With HSE06, we obtain for Co6USc3Ge2 [P3m1] (+2% biaxial strain in the (0001) plane) an atomic volume of 14.2 Å³/atom.

With r2SCAN, we obtain for K2RbBiF6 [R3] an atomic volume of 20.7 Å³/atom.

Calculations on InScS2 [R-3m] with HSE06 yield an atomic volume of 22.8 Å³/atom.

Calculations on W2ZnMgN4 [P-3m1] with r2SCAN yield an atomic volume of 9.9 Å³/atom.

Calculations on Al3In2PAs4 [Imm2] (+3% biaxial strain in the (001) plane) with MACE-MPA-0+D3(BJ) (machine-learned potential) yield an atomic volume of 24.8 Å³/atom.

Calculations on Cs2HgTe2O6 [C2/m] with r2SCAN yield an atomic volume of 21.4 Å³/atom.

With rVV10, we obtain for InBiSb2S6 [Cm] an atomic volume of 25.3 Å³/atom.

With r2SCAN-L, we obtain for Pd6AlTe [P4/mmm] an atomic volume of 15.9 Å³/atom.

With revTPSS, we obtain for GaIn2PSb2 [I-4m2] an atomic volume of 29.8 Å³/atom.

With vdW-DF3-opt1, we obtain for anti-Ruddlesden–Popper Bi2Ca4O an atomic volume of 25.6 Å³/atom.

Calculations on Ga3In4As6Sb [R3m] with PBEsol yield an atomic volume of 26.7 Å³/atom.

Calculations on ruthenium(IV) sulfide [Pnnm] with r2SCAN yield an atomic volume of 15.4 Å³/atom. Measurements on RuS2 (Pa-3) find a volume of 14.72 Å³/atom (diffraction).